First-principles data

Compound, Space group, Case, Method, Remark, Result, experimental value
monoclinic SrBiO3, -, "(010) surface, O termination above O and SrO, from the bulk band edges", DFT-HSE06, -, E_vac − E_CBM 4.0 eV, -
YNbPd2Se5, "Cm, monoclinic", -, r2SCAN+rVV10, -, volume 22 Å³/atom, -
MoPAs, C2/m, "neutral As vacancy, 36-atom cell", DFT-PBEsol, -, density of electronic states g(E) within roughly 0.4 eV on either side of the Fermi level 0.399 states/eV per atom, -
MgSnP2O7, "P2_1/c, monoclinic", -, DFT-r2SCAN, -, me* along b 1.6 m0; electron effective mass at 4° from the c axis 3.2 m0; electron effective mass at 4° from the normal to the bc plane 6.0 m0, -
Hf5W, "P4/mmm, tetragonal", -, GAM, -, lowest zone-center optical phonon frequency (negative if imaginary) 66.95 cm⁻¹, -
zinc-blende GaP, F-43m, O on P's site next to O on P's site, DFT-HSE06, -, metastable (+1/+2) CTL above the VBM 0.89 eV; metastable (+1/+2) CTL below the CBM 1.35 eV; metastable (-2/-1) CTL above the VBM 1.99 eV; metastable (-2/-1) CTL below the CBM 0.24 eV, -
LaPd2Au, "Pmma, orthorhombic", -, DFT-r2SCAN, -, bulk elastic modulus 104 GPa, -
Mg2MnHgTe4, "P3m1, trigonal", -, DFT-PBEsol, not the ground state, lowest zone-center optical phonon frequency (negative if imaginary) 20.51 cm⁻¹, -
Rb2HgF5, "C2/c, monoclinic", -, DFT-r2SCAN, -, minimum Hg–F interatomic distance 2.08 Å; minimum Rb–F interatomic distance 2.75 Å, -
BaSr2In2O6, "I4mm, tetragonal", -, DFT-r2SCAN, -, principal EFG component Vzz at the Ba site -11.6 ×10²¹ V/m²; ηQ(Ba) 0.00; magnitude of the Ba quadrupole coupling constant 66.4 MHz; highest nuclear quadrupole resonance frequency of barium 33.2 MHz, -
Ag2Al2GeO6, C2/m, -, optB88-vdW, -, theoretical bandgap 1.2 eV, -
double perovskite barium indium tantalate, -, F at the O position, r2SCAN with HSE06 band edges, further charges may be stable, (0/+1) CTL above the VBM 4.82 eV; (0/+1) CTL below the CBM 1.06 eV, -
quadruple perovskite TmCu3Mn4O12, Im-3, -, r2SCAN+U, -, intraband plasma frequency 2.04 eV; rms electron group velocity at EF 3.33 ×10⁵ m/s; figure of merit ρ0λ 41.7 ×10⁻¹⁶ Ω m²; spin polarization of the current 100 %, -
Ta4W3Ru, "Pmmm, orthorhombic", -, DFT-r2SCAN, -, volume 16 Å³/atom, -
Sr6Te3Se2S, "C2/m, monoclinic", -, r2SCAN+rVV10 and r2SCAN, -, valence-band Fröhlich constant 1.88; binding energy of the hole polaron 47 meV; hole polaron effective mass 0.90 m0; averaged LO-phonon energy ELO 25 meV, -
Cs2TeI4Cl2, I4/mmm, -, r2SCAN+rVV10, -, "electron density-of-states effective mass 1.1 m0; effective density of states for electrons at T = 300 K 2.8e+19 cm⁻³; CB1–CB2 separation 1.09 eV; mh 1.0 m0; m*_DOS,h 2.7 m0; effective density of states in the valence band at 300 K 1.1e+20 cm⁻³", -
SrMg2Sb2, P-3m1, "(10-12) surface, ending in half a plane of Sr over Mg", r2SCAN+rVV10, -, mean tensile surface stress (τ11 + τ22)/2 0.1 N/m, -
Y3SbO7, "Cmcm, orthorhombic", -, DFT-r2SCAN, -, main Raman peak position 726 cm⁻¹; area % of the strongest Raman peak 34; absolute Raman scattering efficiency of the strongest line 130 ×10⁻⁹ per cm per sr; Raman scattering efficiency dS/dΩ summed over all modes 390 ×10⁻⁹ per cm per sr; mean optical dielectric constant 3.92, -
AlB2-type titanium diboride, -, -, DFT-r2SCAN, -, surface energy γ of the lowest-energy face in its most stable termination at the boron-rich limit 3.24 J/m2; work function of the most stable termination of the lowest-energy surface in the B-rich limit 4.53 eV, -
TiNbMoAl, "P4mm, tetragonal", -, DFT-PBEsol, -, lowest zone-center optical phonon frequency (negative if imaginary) 156.8 cm⁻¹, -
C10H4N2S4, "P2_1/c, monoclinic", -, r2SCAN+rVV10, -, conduction-band effective mass 5.70 m0, -
Mn3O8H4, P-1, -, "a learned potential, on a structure that the potential relaxed and DFT didn't", -, "volume of the MLFF-optimized structure without DFT optimization 7.68 Å³/atom; MLFF formation energy E_form of the MLFF-optimised structure without DFT re-optimisation -1.468 eV atom⁻¹; ML-potential decomposition energy (negative if stable, structure relaxed by the potential and not by DFT) 79 meV/atom", -
Zr2PtZn16, "R3m, rhombohedral", -, DFT-r2SCAN, -, ΔHf -0.3 eV atom⁻¹, -
TlScGeI6, "P312, trigonal", -, r2SCAN+rVV10, -, 6s orbital population per Tl atom (occupied states) 2.0; mean energy of the filled thallium 6s states measured from the valence band edge -4.16 eV; 6p orbital population per Tl atom (occupied states) 1.0; 3d orbital population per Sc atom (occupied states) 1.6; 4s orbital population per Ge atom (occupied states) 2.0; mean energy of the filled germanium 4s states measured from the valence band edge -6.37 eV, -
cubic Li2O(111)/hexagonal K3P(0001) junction, -, -, r2SCAN+rVV10, -, work of separation 0.314 J/m2; minimum atom–atom distance between film and substrate 2.55 Å; interface dipole (ID) 0.0589 eV, -
Rb2Ce2MnSe6, "C2/m, monoclinic", -, r2SCAN+rVV10, -, "electron density-of-states effective mass 18 m0; effective density of states for electrons at T = 300 K 1.9e+21 cm⁻³; ΔE to next CB (same spin) 0.00 eV; energy offset to the CBM of the other spin channel 0.11 eV; mh 17 m0; m*_DOS,h 11 m0", -
BaIrO3, P63mc, "(10-10) surface, 9.9 Å film", HSEsol, -, work function Φ 3.5 eV, -
huntite CaMg3(CO3)4, -, free carriers (electrons), r2SCAN+SOC, -, Seebeck coefficient at 300 K and a carrier concentration of 1e+18 cm⁻³ -609 μV/K; Seebeck coefficient at 300 K and a carrier concentration of 1e+19 cm⁻³ -411 μV/K; Seebeck coefficient at 300 K and a carrier concentration of 1e+20 cm⁻³ -222 μV/K; Seebeck coefficient at 300 K and a carrier concentration of 1e+21 cm⁻³ -84 μV/K, -
B2AsP, "P-4m2, tetragonal", 4/4 SL, DFT-r2SCAN, -, conduction-band effective mass 0.34 m0, -
BAs(001) contacted by Cr, -, -, DFT-r2SCAN, -, interface energy per unit area 1.91 J/m2, -
Ba5Sr3Ca2Zn2, "I4mm, tetragonal", "I4mm chemical order, 29% hetero-pairs", DFT-PBEsol, -, density of electronic states g(E) within roughly 0.4 eV on either side of the Fermi level 1.319 states/eV per atom; energy relative to the Imm2 ordering 7.147 meV/atom, -
nickel (Ni), "Fm-3m, cubic", nonmagnetic calculation, DFT-r2SCAN, -, volume 10 Å³/atom, Ni (Fm-3m): volume 10.94 Å³/atom (diffraction)